DFT results

ordered GaTe₀.₂₅S₀.₇₅ [No. 156], As-for-Te substitution, on 1 of 4 sublattice sites
functional: MACE-MPA-0+D3(BJ) (machine-learned potential)
energy of substitution: 0.6 eV

C₁₆H₃₀Al₂N₂O₂ [No. 2]
functional: r2SCAN+rVV10
hole effective mass at 16° from the c axis: 3.0 mₑ
hole mass mh at 34 degrees from [11̄0]: 5.5 mₑ
hole mass mh at 13 degrees from [110]: 12 mₑ

SnVF₂ [No. 12]
functional: r2SCAN+U+rVV10
tin 5s density of states at the Fermi energy per eV per tin atom: 0.072
tin 5p density of states at the Fermi energy per eV per tin atom: 0.55
vanadium 3d density of states at the Fermi energy per eV per vanadium atom: 0.011
fluorine 2p density of states at the Fermi energy per eV per fluorine atom: 0.003

Ca2Zn5Ga3 [Ibam]
functional: DFT (r2SCAN)
remark: metallic, and in good metals electrons carry most of the heat
Pugh ratio (K/G): 2.00
longitudinal sound velocity vL: 4.47 km/s
vt: 2.45 km/s
mean sound speed: 2.73 km/s
Debye temperature (ΘD): 307 K
κph,min: 0.74 W m⁻¹ K⁻¹

Ca₂InIrO₆ [No. 14]
functional: DFT (r2SCAN)
electric field gradient Vzz at Ca: -3.01 ×10²¹ V/m²
ηQ(Ca): 0.59
magnitude of e²qQ/h at the Ca site: 2.97 MHz
highest-frequency Ca NQR line: 0.613 MHz
electric field gradient Vzz at In: 6.57 ×10²¹ V/m²
ηQ(In): 0.66

C₁₄H₁₂N₂O₄ [No. 2], external pressure of 6 GPa
functional: TASK
remark: doubtful
electron band mass: 4.11 mₑ

CaNi₃B₂ [No. 181]
functional: DFT (r2SCAN)
ħω_p: 1.82 eV
root-mean-square Fermi velocity: 2.20 ×10⁵ m/s
electrical resistivity times electron MFP: 35.2 ×10⁻¹⁶ Ω m²
minimum plasma frequency: 1.64 eV
maximum plasma energy ħω_p: 1.90 eV
ρ0λ along the best axis: 29.7 ×10⁻¹⁶ Ω m²

CaLaPdCu [No. 216]
functional: vdW-DF-C09
computed E_gap: 0.0 eV

Mg₂CoGa₃ [No. 194]
functional: DFT (r2SCAN)
V/N: 16 Å^3/atom

Cs₇Au₄At [No. 8]
functional: DFT (r2SCAN)
mean Bader basin volume V_Bader of Cs: 47.3 Å3
mean Bader basin volume V_Bader of Au: 57.2 Å3
mean Bader basin volume V_Bader of At: 70.9 Å3

MgHfPt₆ [No. 123], (001) surface, MgPt termination above 2 Pt and, on the other side, 2 Pt termination above HfPt
functional: DFT (r2SCAN)
average surface energy: 1.97 J/m²
isotropic part of the mean tensile surface stress: 1.3 N/m

post-titanite CaGe₂O₅
functional: hybrid DFT (HSE06)
V/N: 11 Å^3/atom
measured: CaGe2O5 (P1): volume 11.28 Å³/atom (diffraction)

TiPt₃S₆Te₂ [No. 156]
functional: BEEF-vdW
DOS near EF (about ±0.4 eV): 0.721 states/eV per atom
spin polarization around the Fermi energy: 5.39 %
largest local spin magnetic moment μ_spin: 0.171 Bohr magnetons

Cs₅BiMo₄O₁₆ [No. 15], antisite Bi on the Mo sublattice, 8f site at (0.21, 0.31, 0.64)
functional: r2SCAN with HSE06 band edges
number of unpaired electrons in the +3 charge state: 2
number of unpaired electrons in the +2 charge state: 1
number of unpaired electrons in the +1 charge state: 0.00
number of unpaired electrons in the 0 charge state: 1
number of unpaired electrons in the -1 charge state: 0.00

ScNiCuSi₂ [No. 119]
functional: DFT (r2SCAN)
D(EF): 0.36 per eV per atom

hexagonal dysprosium oxide
functional: DFT (r2SCAN)
V/N: 13 Å^3/atom
measured: Dy2O3 (Ia-3): volume 15.01 Å³/atom (diffraction)